DFT results

PBEsol predicts that the neutral oxygen vacancy (3-fold site) in monoclinic YWO4 in C2/c, no. 15 (24 atoms per supercell, pure elements as reference) has a formation enthalpy of 5.30 eV.
rVV10 gives cubic KTaO3 ((110) in-plane biaxial strain of -0.75%) a volume of 12.9 A^3/atom. Experimentally, unstrained KTaO3 (Pm-3m) has a volume of 12.69 Å³/atom (298 K, diffraction).
Boltzmann equation in the hybrid HSE06 gives orthorhombic Sr3As4 in Fdd2, no. 43 a coherence fraction κC/κL at room temperature (HSE06, BTE) of 10.01 %, a highest-to-lowest directional ratio of lattice thermal conductivity κl at room temperature obtained by solving the BTE with HSE06 of 1.09, a smallest principal value of the HSE06 BTE lattice thermal conductivity tensor at room temperature of 1.43 W/m·K, a mode-averaged relative phonon linewidth ⟨Γ/ω⟩ (HSE06 + BTE, 300 K) of 1.91 % and a Tr(κph)/3 at room temperature at the HSE06 level of 1.48 W/m·K.
r2SCAN predicts that cubic FePtSb6 in Pn-3, no. 201 has a ΔHf of -0.21 eV/atom.
r2SCAN predicts that orthorhombic MnRu6Al5 in Cmmm, no. 65 has a DOS at the Fermi level of 0.67 per eV per atom.
r2SCAN gives orthorhombic Sc5MgPd6 in Immm, no. 71 a nearest-neighbour Sc–Pd distance of 2.81 Å and a nearest-neighbour Mg–Pd distance of 2.87 Å.
WC gives trigonal TiSiC2(11-20) in P3m1, no. 156 (6.5 Å thick) (remark: doubtful: it includes the strain energy of another functional's geometry) a specific surface energy of 2.18 J/m^2.
r2SCAN+rVV10 gives P63/mmc NiSb(0001) on P4/mmm TaRu(111) a shortest interatomic distance across the interface of 2.49 Å and a work function of NiSb minus that of TaRu of -0.0802 eV.